PET-OMat-S (machine-learned potential) gives Ca2Sb2O7 in P-1 a volume of 15.5 Å³ per atom. When Ca2Sb2O7 (Fd-3m) is measured, the volume is 12.27 Å³/atom (diffraction).
r²SCAN gives LuBi2O4Cl in P4/mmm, No. 123 an energy above hull of 0.0 meV/atom, a cohesive energy of 4.90 eV/atom, a density of 8.76 g/cm³ and a formation energy with spin-orbit coupling of -2.099 eV/atom.
r²SCAN gives MnNi3Ga2 in P4/mmm, No. 123 a unscreened plasma energy of free electrons of 4.98 eV, a least unscreened plasma energy over polarisations of 2.71 eV, a lowest plasmon of 15.91 eV, a plasmonic quality −ε1/ε2 at 633 nm of 0.24, a sunlight absorbed by an opaque piece of 40 % and a daylight through a 10 nm film of 37 %.
r2SCAN+rVV10 gives Tl5Se2I in I4/mcm, No. 140 an energy above hull of 0.0 meV/atom, a cohesive energy of 2.84 eV/atom, a density of 8.54 g/cm³ and a formation energy with spin-orbit coupling of -0.439 eV/atom. Experimentally, Tl5Se2I (I4/mcm) has a formation enthalpy of -345.3 kJ/mol (298 K, EMF).
r²SCAN gives Ti2TaRh3 in P2/m a magnetic moment of 0.00 μB per atom.
r²SCAN predicts that Sc3AuC in I4/mcm, No. 140 has a plasma frequency of 2.35 eV, a rms Fermi velocity of 2.10 ×10⁵ m/s, a resistivity times mean free path of 23.5 ×10⁻¹⁶ Ω m², a lowest plasma frequency of 2.14 eV, a highest plasma frequency of 2.44 eV and a resistivity times mean free path along best axis of 21.6 ×10⁻¹⁶ Ω m².
DD-RSH-CAM gives N on the Se site in CuMg2AlSe4 in I-42m, No. 121 (remark: further charges may be stable) a transition level above valence band (0/-1) of 1.92 eV and a transition level below conduction band (0/-1) of 1.77 eV.
r²SCAN gives amorphous Zr66Hf18Mg16 oxide (remark: a learned potential made the glass) a static dielectric constant of 20.804.
r²SCAN gives Sb 3d core-level photoemission in InAl3Sb4 in P-43m, No. 215 (reference: antimony, in space group 166) a binding energy from the valence band top of 527.38 eV, a binding energy shift of -0.82 eV, an initial state part of the shift of -1.31 eV and a screening part of the shift of 0.49 eV.
HSE06 + spin-orbit coupling gives ScSbTe3 in Pnma a undoped Seebeck coefficient with scattering by density of states (600 K) of -221 μV/K and a undoped Seebeck coefficient with scattering by density of states (900 K) of -175 μV/K.
r2SCAN+U gives Bi3Cu2Sb3O14 in C2/m, No. 12 an energy above hull of 45 meV/atom, a density of 7.98 g/cm³ and a formation energy with spin-orbit coupling of -1.347 eV/atom.
r²SCAN predicts that Ta2VRh in Ama2, No. 40 has an elastic constant (C11) of 461 GPa, an elastic constant (C12) of 120 GPa, an elastic constant (C13) of 121 GPa, an elastic constant (C22) of 377 GPa, an elastic constant (C23) of 203 GPa and an elastic constant (C33) of 378 GPa.
r2SCAN+rVV10 predicts that La4YS4 in I4/m, No. 87 has a states at the Fermi level per eV per atom of its element (La 5d) of 0.90, a states at the Fermi level per eV per atom of its element (La 4f) of 0.17, a states at the Fermi level per eV per atom of its element (Y 4d) of 1.18 and a states at the Fermi level per eV per atom of its element (S 3p) of 0.069.
r²SCAN predicts that Hf2RhPd in C2/m has an electrons per atom (filled shells, Hf 5d) of 2.9, a band centre from the Fermi level (filled shells, Hf 5d) of -2.64 eV, an electrons per atom (filled shells, Rh 4d) of 8.3, a band centre from the Fermi level (filled shells, Rh 4d) of -3.21 eV, an electrons per atom (filled shells, Pd 4d) of 9.2 and a band centre from the Fermi level (filled shells, Pd 4d) of -3.95 eV.
r²SCAN predicts that Mg3N2 in P63/mmc, No. 194 has a mean on site force constant (Mg) of 180 N/m and a mean on site force constant (N) of 202 N/m.
r2SCAN + spin-orbit coupling predicts that electrons in the conduction band of MgZnS2 in Cm, No. 8 has a highest power factor over relaxation time (with a coefficient of at least 100 microvolt per K, 900 K) of 10 ×10¹⁰ W/(m K² s).
HSE06 predicts that the (11-20) surface of CsAcTe2 in R-3m (9.7 Å film) has a calculated band gap of 2.61 eV.
ensemble Monte Carlo (on r2SCAN's valleys corrected by HSE06, with an input set by hand) predicts that CaIn2P2 in P63/mmc, No. 194 (bands: hse06, direction: fastest, kelvin: 300, field: 100, length: 50, height: 0.8) (remark: with an input chosen by hand) has a maximum drift velocity of electrons of 1.39 10⁷ cm/s, a field at which electrons reach 90% of their maximum velocity of 43 kV/cm, a fall of the electrons' velocity between the field of its maximum and twice that field of 20 %, a drift velocity of electrons at 100 kV/cm of 1.25 10⁷ cm/s, a mean energy of electrons at 100 kV/cm of 0.344 eV and a mean velocity of electrons over their first 50 nm at 100 kV/cm of 1.79 10⁷ cm/s.
r2SCAN+rVV10 gives CsGaCl3 in P-1, No. 2 a field gradient Vzz (Cs) of 2.41 ×10²¹ V/m², a field gradient's asymmetry (Cs) of 0.85, a quadrupole coupling size (Cs) of 0.200 MHz, a highest NQR line (Cs) of 0.040 MHz, a field gradient Vzz (Ga) of -9.83 ×10²¹ V/m² and a field gradient's asymmetry (Ga) of 0.31.
r²SCAN predicts that TbPtGa in Pnma, No. 62 has a states at the Fermi level of 0.50 per eV per atom.
r²SCAN gives Ca5Zn6 in Cmmm, No. 65 an elastic constant (C44) of 19.5 GPa, an elastic constant (C55) of 28.5 GPa and an elastic constant (C66) of 16.2 GPa.
PBEsol+U predicts that CsLiZnO2 in I-4m2, No. 119 has a volume of 14.6 Å³ per atom.
r²SCAN gives Nd2Ni11BeGe8 in Amm2 (no spin) (remark: 4f levels left out) a calculated band gap of 0.00 eV.
r²SCAN predicts that EuAgP in P63/mmc has a permittivity at 633 nm (ε1) of 15 and a permittivity at 633 nm (ε2) of 4.4.